At the hybrid DFT (HSE06) level, orthorhombic BaDyCo4O7 (Cmc21, no. 36) (remark: 4f levels left out) shows a calculated minimum direct band gap of 2.17 eV.

At the hybrid DFT (HSE06) level, Nd4O4Se3 (Amm2) (remark: 4f levels left out) shows a calculated minimum direct band gap of 2.23 eV. As measured, Nd4O4Se3 (Amm2) has an optical gap of 1.9 eV (roughly, at an unstated temperature, by diffuse reflectance).

At the hybrid DFT (HSE06) level, orthorhombic Cs2NiFeS4 (Fddd, no. 70) shows a calculated minimum direct band gap of 1.65 eV.

According to hybrid DFT (HSE06), tetragonal NaAgGa2S4 (I-4, no. 82) has a calculated minimum direct band gap of 2.94 eV and a calculated band gap in the presence of spin-orbit coupling of 2.92 eV.

According to hybrid DFT (HSE06), monoclinic SrZnGe2O6 (C2/c, no. 15) has a calculated minimum direct band gap of 4.78 eV and a calculated band gap in the presence of spin-orbit coupling of 4.72 eV.

According to hybrid DFT (HSE06), monoclinic K6H2ICl3 (C2/m, no. 12) has a calculated minimum direct band gap of 4.78 eV, a calculated band gap in the presence of spin-orbit coupling of 4.69 eV and a calculated smallest same-k valence-to-conduction gap with SOC of 4.77 eV.

According to hybrid DFT (HSE06), trigonal MoB2S4 (P3m1, no. 156) has a calculated minimum direct band gap of 2.46 eV and a calculated band gap in the presence of spin-orbit coupling of 1.89 eV.

According to hybrid DFT (HSE06), orthorhombic Rb2MgO2 (Ibam, no. 72) has a calculated minimum direct band gap of 4.38 eV and a calculated band gap in the presence of spin-orbit coupling of 3.98 eV.

According to hybrid DFT (HSE06), cubic LiHfNiGa (F-43m, no. 216) has a calculated minimum direct band gap of 1.68 eV, a calculated band gap in the presence of spin-orbit coupling of 1.03 eV and a calculated smallest same-k valence-to-conduction gap with SOC of 1.62 eV.

At the hybrid DFT (HSE06) level, BaPdF4 (P4/mbm) shows a calculated minimum direct band gap of 3.73 eV and a calculated band gap in the presence of spin-orbit coupling of 3.68 eV.

According to hybrid DFT (HSE06), trigonal KBiHgF6 (P-31c, no. 163) has a calculated minimum direct band gap of 5.05 eV, a calculated band gap in the presence of spin-orbit coupling of 4.85 eV and a calculated smallest same-k valence-to-conduction gap with SOC of 4.85 eV.

At the hybrid DFT (HSE06) level, Rb3AgF7 (P4/mbm) shows a calculated minimum direct band gap of 1.24 eV.

According to hybrid DFT (HSE06), KGaH4 (Pnma) has a calculated minimum direct band gap of 6.35 eV.

According to hybrid DFT (HSE06), monoclinic LiBeN (P21/c, no. 14) has a calculated minimum direct band gap of 4.17 eV.

According to hybrid DFT (HSE06), rhombohedral NaPrTe2 (R-3m, no. 166) (remark: 4f levels left out) has a calculated minimum direct band gap of 2.70 eV and a calculated band gap in the presence of spin-orbit coupling of 1.43 eV.

At the hybrid DFT (HSE06) level, orthorhombic Rb2PdO2 (Immm, no. 71) shows a calculated minimum direct band gap of 3.24 eV and a calculated band gap in the presence of spin-orbit coupling of 3.01 eV.